According to rVV10, 1T-ZrTe2 (P-3m1) has a formation energy of -0.83 eV per atom. Experiment gives ZrTe2 (P-3m1) a formation enthalpy of -294.1 kJ/mol (powder, 298.15 K, fluorine combustion calorimetry).
According to SCAN, ordered TiSi0.5Ge1.5 (Cm, #8) (remark: doubtful: it includes the strain energy of another functional's geometry) has a formation energy of -0.32 eV per atom.
At the DFT (r2SCAN) level, BaGeMg3N4 (P-1, #2) shows a formation energy of -0.87 eV per atom.
At the DFT (r2SCAN) level, Au6Ba2InSi (R-3m, #166) shows a formation energy of -0.56 eV per atom.
At the DFT (r2SCAN) level, ZrRh3Al2 (P4/mmm) shows a formation energy of -1.03 eV per atom.
According to DFT (PBEsol), Fe8Mn4NiPt (C2, #5) (remark: doubtful) has a formation energy of 0.00 eV per atom.
At the r2SCAN+U level, CaCuO2 (Pnma, #62) shows a formation energy of -2.03 eV per atom.
According to hybrid DFT (HSE06), As3S4SbTe2 (Cm, #8) has a formation energy of 0.00 eV per atom.
At the DFT (r2SCAN) level, Ag5Zr (C2/m, #12) shows a formation energy of 0.02 eV per atom.
At the DFT (r2SCAN) level, AsMnNa (P4/nmm, #129) shows a formation energy of -0.69 eV per atom.
At the hybrid DFT (HSE06) level, As4Ga4NSb (R3m, #160) shows a formation energy of -0.18 eV per atom.
According to DFT (PBEsol), orthorhombic PdS2 (Pbca, #61) has a formation energy of -0.34 eV per atom. When it is measured, the formation enthalpy is -19.4 kcal/mol (298 K).
At the MACE-MPA-0 (machine-learned potential) level, Ru2Ta3W3 (Immm, #71) shows a formation energy of -0.07 eV per atom.
According to optB86b-vdW, AuCu2InSn8 (I4/mmm, #139) (remark: doubtful: it includes the strain energy of another functional's geometry) has a formation energy of 0.01 eV per atom.
At the LAK level, calcite-type VBO3 (R-3c) shows a formation energy of -2.69 eV per atom.
At the DFT (r2SCAN) level, Al3Ge2La3Pd (P-62m, #189) shows a formation energy of -0.80 eV per atom.